crystal  symmetry  system  observed  method  remark  calculated band gap [eV]
BaAgGa3  I4mm  -  -  MS1  -  0.0
Y2Ir2Al  Immm  -  -  r²SCAN  -  0.0
Sn3GeTe4  R3m  -  -  HSE06  -  0.3
TlBa2Cd2V3O12  I41/acd  -  -  HSE06  -  3.8
ottemannite Sn2S3  Pnma  -  band gap 1.1 eV (single crystal, 300 K, indirect, XPS and IPES)  DD-RSH-CAM with spin-orbit coupling  -  1.1
Na2ScMoO4  P2/m  -  -  HSE06  -  3.2
Na3Pu2HfSe6  C2/m  -  -  HSE06  -  0.0
MnFe3S4  P-42m  at the lattice parameters of MnFe3Se4  -  HSE06  doubtful  2.5
Hf2Mo3Cr  R-3m  -  -  PBEsol  -  0.0
Ca2MnTcN4  Pmmn  -  -  HSE06  -  0.9
VFe3Al2  Cmmm  -  -  r²SCAN  -  0.0
CsKH2S2  Pm  (100)-plane biaxial strain: +2%, cell clamped out of plane  -  GW (G0W0@HSE06)  -  5.7
Ca3MnN4  Pmn21  -  -  r²SCAN  -  0.0
Sc4SiSe2S  P2/m  -  -  r²SCAN  -  0.0
Rb2KAu3Sb2  R-3m  at the lattice parameters of Rb2KAg3Sb2  -  HSE06  -  1.7
NH4ZnBP2O8  P-1  -  -  HSE06  -  7.0
InI2F  Immm  -  -  HSE06  -  2.2
Sr4Au3Sb  I4/mmm  biaxially strained by +2% in the (001) plane  -  r²SCAN  -  0.0
Sc2O3  P-3m1  -  Sc2O3 (Ia-3): band gap 6.0 eV (approximate)  HSE06  -  5.2
K3Na(SO4)2  P-3m1  -  -  HSE06  -  7.5
orthorhombic SrCuO2  -  -  band gap 1.42 eV (single crystal, 300 K, polarized absorption)  HISS  -  0.0
Na2In2GeSe6  Cc  geometry from r2SCAN plus rVV10 nonlocal correlation  band gap 2.47 eV (monoclinic)  HISS  -  2.7
UNi2In  Fm-3m  biaxially strained by +2.4% in the (001) plane  unstrained UNi2In (MnCu2Al type, Fm-3m): band gap 0 eV (a metal, no gap)  r²SCAN  -  0.0
CaB2F8  P-3m1  biaxially strained by +1.6% in the (0001) plane  -  r2SCAN0  -  11.3